Computed values

Within HSE06, Ba<sub>8</sub>Hf<sub>6</sub>O<sub>19</sub>(O<sub>2</sub>) in P1, triclinic is found to have a calculated electronic band gap E<sub>g</sub> with SOC included of 4.81 eV.
Within r2SCAN, CsPtTeO<sub>6</sub> in P312, trigonal is found to have a local magnetic moment on Pt of 0.30 Bohr magnetons.
Within r2SCAN, ordered Ba<sub>0.5</sub>Sr<sub>1.5</sub>In in Pmc2<sub>1</sub>, orthorhombic is found to have a K<sub>0</sub> of 20 GPa.
RbV<sub>2</sub>IO<sub>8</sub> in C2/m, monoclinic was studied in HSE06, where its calculated electronic band gap equals 2.54 eV.
KNaCdO<sub>2</sub> in C2/m, monoclinic was studied in r2SCAN, where its volume per atom equals 17.9 Å³ per atom.
Within r2SCAN, Ni2GaO4 in Fd-3m is found to have a maximum magnetic moment on an individual atom of 1.33 Bohr magnetons, a μ_0M_s of 0.51 T, an abs((N_↑ − N_↓)/(N_↑ + N_↓)) at E<sub>F</sub> of 100 % and an energy of the lowest non-ferromagnetic order relative to the ferromagnetic state of 8 meV per magnetic atom.
Within r2SCAN, the Mössbauer hyperfine parameters of 121Sb in HfSbH in P-6m2, hexagonal is found to have a Sb isomer shift δ (vs. InSb) of 1.68 mm/s, an electric quadrupole interaction parameter eQV_zz for antimony of -0.92 mm/s, an electric field gradient (EFG) V<sub>zz</sub> at antimony nuclei of 2.10 ×10²¹ V/m² and an antimony electric field gradient (EFG) asymmetry parameter of 0.00.
Y<sub>2</sub>ScRu in Imm2, orthorhombic was studied in r2SCAN, where its unscreened Drude plasma energy equals 3.28 eV, its smallest principal value of unscreened ħω_p equals 2.65 eV, its lowest plasmon excitation energy equals 11.64 eV, its opaque-surface solar absorptance α<sub>sol</sub> equals 45 %, its daylight transmittance of a 10 nm film equals 27 % and its spectral extent of optical hyperbolicity equals 0.00 eV.
Within r²SCAN + spin-orbit coupling, TlBiTe<sub>2</sub> (thallium bismuth ditelluride) in R-3m, rhombohedral (remark: The undoped crystal's own electrons and holes change the coefficient by 10 μV/K or more up to 10¹⁹ per cm³ at 300 K, up to 10¹⁹ at 600 K and up to 10²⁰ at 900 K, and the second set's often at heavier doping and lower temperature too. Those values, of which some even have their sign reversed, hang on the gap, and on giving electrons and holes the same relaxation time. r2SCAN usually makes a gap too narrow. HSE06 gives these bands a gap of 0.05 eV) is found to have an intrinsic Seebeck coefficient along the a axis at 300 K of 30 μV/K, an intrinsic Seebeck coefficient along the a axis at 600 K of 8 μV/K, an intrinsic Seebeck coefficient along the a axis at 900 K of -1 μV/K, a S<sub>c</sub> (undoped, 300 K) of 14 μV/K, a S<sub>c</sub> (undoped, 600 K) of -21 μV/K and a S<sub>c</sub> (undoped, 900 K) of -20 μV/K.
VRu<sub>5</sub>Ga<sub>4</sub> in P4/mmm, tetragonal was studied in r2SCAN, where its modulus of rigidity (G) equals 111 GPa, its Young's modulus E equals 288 GPa, its Poisson's ratio (μ) equals 0.30, its volumetric mass density equals 10.3 g/cm³, its bulk modulus (K) equals 237 GPa and its universal anisotropy equals 0.06.
Within r2SCAN, K<sub>3</sub>Ba<sub>2</sub>NpO<sub>6</sub> in C2/m, monoclinic is found to have an energy above the convex hull of 0.0 meV per atom, a cohesive energy of 4.93 eV per atom, a volumetric mass density of 5.22 g/cm³ and a spin-orbit-corrected formation energy per atom of -2.611 eV per atom.
Within r²SCAN+D3(BJ), Ir<sub>2</sub>TeSeF<sub>2</sub> in P3m1, trigonal (1:1 superlattice) is found to have an electron band mass of 1.22 m0.
Within BEEF-vdW, U3RuRh2Sn3 in P-6 (+1.5% biaxial strain in the (0001) plane) is found to have a volume per atom of 21.8 Å³ per atom.
CoRu<sub>4</sub>Ir<sub>4</sub> in I4/mmm, tetragonal was studied in r2SCAN, where its Co 3d electron count per atom (filled states) equals 7.7, its cobalt 3d band centre (filled states only, Fermi level at zero) equals -2.34 eV, its Ru 4d electron count per atom (filled states) equals 7.2, its ruthenium 4d band centre (filled states only, Fermi level at zero) equals -3.35 eV, its Ir 5d electron count per atom (filled states) equals 7.8 and its iridium 5d band centre (filled states only, Fermi level at zero) equals -3.87 eV.
CdCl2-type NiCl2 in R-3m was studied in rVV10, where its spin magnetic moment of Ni equals 1.48 Bohr magnetons. When NiCl2 (R-3m) is measured, the ordered moment is 2.11 μB (for Ni).
Within r2SCAN, LaPtAuCd<sub>2</sub> in I4mm, tetragonal is found to have a calculated electronic band gap of 0.00 eV.
Tl2CuPa2S6 in C2/m was studied in r²SCAN+rVV10, where its electron band mass equals 5.20 m0.
Li<sub>2</sub>Cr<sub>3</sub>WO<sub>8</sub> in Cc, monoclinic was studied in r²SCAN+U, where its abs(m<sub>spin</sub>) on Cr (SOC) equals 2.39 Bohr magnetons, its abs(m<sub>spin</sub>) on W (SOC) equals 0.44 Bohr magnetons and its net spin magnetic moment including spin–orbit interaction equals 3.98 μB per formula unit.
Within r2SCAN, SrMg<sub>2</sub>Ag in Cmcm, orthorhombic is found to have a ρ(300 K) of 16.0 μΩ cm.
Within r²SCAN+rVV10, LaFe in Fmmm is found to have a magnetic moment per atom of 0.00 μ_B/atom.
Ni<sub>2</sub>PtIn in I4/mmm, tetragonal was studied in r2SCAN, where its calculated electronic band gap equals 0.00 eV.
A neutral cobalt-on-manganese antisite defect (Co<sub>Mn</sub>) in Ca<sub>3</sub>CoMnO<sub>6</sub> in R-3c, rhombohedral (cell size N<sub>atoms</sub> = 44) was studied in BEEF-vdW, where its calculated largest E<sub>g</sub> near the Fermi energy equals 0.691 eV and its calculated E<sub>LUMO</sub> − E<sub>HOMO</sub> equals 0.000 eV. When Ca3CoMnO6 (R-3c) is measured, the band gap is 1.73 eV (film, UV-visible absorption).
Within r2SCAN, V4O5(AsO4)2 in P1 is found to have a spacing between the uppermost valence band and the next one of like spin of 0.06 eV.
Within r²SCAN with HSE06 band edges, magnesium on the gallium site (Mg<sub>Ga</sub>) in ZnGa<sub>2</sub>O<sub>4</sub> (zinc gallium oxide) in Imma, orthorhombic (Wyckoff position 4a (0, 0, 0)) (remark: further charges may be stable) is found to have an unpaired electron number in the q = 0 state of 1 and an unpaired electron number in the q = -1 state of 0.00.
Within r²SCAN+rVV10, BiPtTe in P213 is found to have a DOS at E<sub>F</sub> of 0.46 per eV per atom.
La<sub>3</sub>TcO<sub>7</sub> in Cmcm, orthorhombic was studied in r2SCAN, where its largest magnetic moment from the spin density integrated over an atomic sphere equals 1.03 Bohr magnetons, its average spin splitting in the highest 1 eV of occupied states equals 0.006 eV, its mean spin-splitting energy over the first 1 eV of the unoccupied bands equals 0.002 eV and its stabilization energy of the best altermagnetic state over the best competing magnetic state equals 0.4 meV per magnetic atom.
Within r²SCAN+U+rVV10, the (001) surface of MnSb2F12 in P-1 (ending in F over F, F and Sb) is found to have a sphere-integrated magnetic moment of the topmost manganese atoms of 4.28 Bohr magnetons.
Within BEEF-vdW, Mg<sub>3</sub>Zn<sub>2</sub>S<sub>2</sub>Te<sub>3</sub> in Imm2, orthorhombic is found to have an electron band mass of 0.19 m0.
Within PBEsol, NaCd<sub>2</sub>GaSe<sub>4</sub> in Pmn2<sub>1</sub>, orthorhombic (remark: doubtful) is found to have a total (electronic + ionic) dielectric constant of 9.7.
CuMgO2 in #67 (uniaxial strain ∥ [010]: -1.5%) was studied in PBEsol, where its minimum optical phonon frequency ω<sub>min</sub> at the Γ point (imaginary modes negative) equals 135.4 cm-1.
Within r2SCAN, a neutral Na-on-Ni antisite in Na2NiSnO4 in P2/m (32-atom cell) is found to have a net magnetic moment of the simulation cell (spin only) of 5 Bohr magnetons and a largest on-site spin moment of 1.484 Bohr magnetons.
LiThAsO in P4/nmm was studied in r2SCAN, where its DOS effective mass m<sub>d</sub>* of the conduction band equals 0.75 m0, its CB effective density of states at 300 K equals 1.6e+19 cm⁻³, its energy separation to the next conduction band equals 0.50 eV, its effective hole mass equals 0.35 m0, its DOS effective mass m*<sub>DOS</sub> (holes) equals 0.91 m0 and its effective valence band density of states (300 K) equals 2.2e+19 cm⁻³.